Q: What does revPBE+D3 give for Zn4Si2O7(OH)2·H2O (Imm2)?
A: The formation energy is -1.63 eV per atom.
As measured, it has a formation enthalpy of -3865 kJ/mol for Zn4Si2H4O10 (298.15 K, melt solution calorimetry).

Task: estimate the r2SCAN result for GaCu2Y3 (P-3m1).
Answer: formation energy -0.37 eV per atom

Task: estimate the PBEsol result for ordered SrMg1.5Cd0.5InSn (C2).
Answer: formation energy -0.41 eV per atom

Q: What does LDA give for Hg3STe2 (Imm2)?
A: The formation energy is -0.16 eV per atom.